Computed values

## ZnxMn1−xS (x = 0.25) in F-43m, #216, random mixed crystal
DFT-r2SCAN results
volume: 20.9 Å³ per atom

## Na2PuBr5 in Cmcm, #63
r2SCAN+rVV10 results
volume: 35.1 Å³ per atom

## RbSnTe2 in I4/mcm, #140
DFT-PBEsol results
volume: 35.2 Å³ per atom

## InSbSe2 in R-3m
r2SCAN+rVV10 results
volume: 26.6 Å³ per atom

## SrNi2S4 in P21/m, #11
DFT-r2SCAN results
volume: 19.2 Å³ per atom

## K2Li2TiTe4 in C222, #21
r2SCAN+D3(BJ)-ATM results
volume: 32.2 Å³ per atom

## rock-salt TaC in Fm-3m, #225
DFT-r2SCAN results
volume: 11.2 Å³ per atom
experimental value: volume = 11.04 Å³/atom (diffraction)

## KGe2N3 in Cmc21, #36
DFT-r2SCAN results
volume: 13.1 Å³ per atom

## MnAlZrO5 in Cmc21, #36
DFT-HSE06 results
volume: 11.7 Å³ per atom

## TaNb2 in P4/mmm, #123
SevenNet-0 (machine-learned potential) results
volume: 18.3 Å³ per atom

## GaVSe4 in P1, #1
PET-OMat-S (machine-learned potential) results
volume: 21.6 Å³ per atom

## C6H6N6S in P21/c, #14
r2SCAN+rVV10 results
volume: 10.3 Å³ per atom
experimental value: volume = 11.02 Å³/atom (299 K, diffraction)

## HfSb in P63/mmc, #194
PET-OMAD-S (machine-learned potential) results
volume: 23.6 Å³ per atom

## BeZn3S2Te2 in Amm2, #38
DFT-PBEsol results
volume: 21.9 Å³ per atom

## Tl2Ga2Se3Te in R3m, +0.8% biaxial strain in the (0001) plane
r2SCAN+D3(BJ)-ATM results
volume: 29.6 Å³ per atom

## ordered Ni3In0.5Al0.5 in P4/mmm, #123
DFT-PBEsol results
volume: 11.7 Å³ per atom